Simulation summary

1. Ca$_2$AlF$_7$ in Pnma, no. 62: r2SCAN meta-GGA (remark: without LO-TO splitting) highest zone-center phonon frequency 681 cm-1
2. Rb3TeF in Pm-3m, +1% biaxial strain in the (001) plane: PET-OMAD-S (machine-learned potential) (remark: without LO-TO splitting) highest zone-center phonon frequency 182 cm-1
3. rhombohedral Sb, +1.5% (10-10) biaxial strain: HSE12s (remark: without LO-TO splitting) highest zone-center phonon frequency 169 cm-1; vs experiment: unstrained Sb (R-3m): highest zone-centre phonon 155.8 cm⁻¹ (single crystal, 7 K, femtosecond pump-probe reflectivity)
4. NiCo$_2$In$_3$ in P4/mmm, no. 123: DFT (PBEsol) (remark: without LO-TO splitting) highest zone-center phonon frequency 201 cm-1
5. CdHgBe$_4$S$_6$ in P3m1, no. 156: HSE06 hybrid DFT (remark: without LO-TO splitting) highest zone-center phonon frequency 657 cm-1
6. YScSi$_2$O$_7$ in C2, no. 5: r2SCAN meta-GGA (remark: without LO-TO splitting) highest zone-center phonon frequency 1066 cm-1
7. HfTaNb in P3m1, no. 156: DFT (PBEsol) (remark: without LO-TO splitting) highest zone-center phonon frequency 141 cm-1
8. Ga2AlBP4 in Amm2: MACE-MPA-0 (machine-learned potential) (remark: without LO-TO splitting) highest zone-center phonon frequency 484 cm-1
9. BSO4F in P3: r2SCAN meta-GGA (remark: without LO-TO splitting) highest zone-center phonon frequency 1409 cm-1
10. WMo$_2$Te$_4$S$_2$ in P3m1, no. 156: r2SCAN+rVV10 (remark: has imaginary modes; without LO-TO splitting) highest zone-center phonon frequency 406 cm-1
11. MgTi3Ni4 in R-3m: DFT (PBEsol) (remark: without LO-TO splitting) highest zone-center phonon frequency 317 cm-1
12. Pb$_2$SeTe in Pmm2, no. 25, uniaxially strained by +2.4% along [010]: PET-MAD-S 1.6 (machine-learned potential) (remark: without LO-TO splitting) highest zone-center phonon frequency 89 cm-1
13. CoSc$_2$TiO$_6$ in R3, no. 146: r2SCAN+U (remark: without LO-TO splitting) highest zone-center phonon frequency 682 cm-1
14. SrSnO$_2$ in Pmmn, no. 59: r2SCAN+rVV10 (remark: without LO-TO splitting) highest zone-center phonon frequency 691 cm-1
15. Cu$_2$ZnSnSe$_4$ in I-42m, no. 121: LAK (remark: without LO-TO splitting) highest zone-center phonon frequency 223 cm-1; vs experiment: Cu2ZnSnSe4 (I-4): highest zone-centre phonon 236 cm⁻¹ (powder, Raman)
16. ScCuS2 in R-3m: DFT (PBEsol) (remark: without LO-TO splitting) highest zone-center phonon frequency 443 cm-1